DFT results

calcium ferrite-type Al2MgO4 was studied in first-order quasi-harmonic phonons in HSE06 (with r2SCAN's k-mesh correction), where its V(300 K) from first-order QHA with HSE06 equals 8.64 Å^3/atom and its degree of cancellation of the positive part of the thermal expansion by negative-γ phonon modes at 300 K with the HSE06 hybrid functional equals 0.00 %. As measured, Al2MgO4 (Fd-3m) has a volume of 9.42 Å³/atom (diffraction).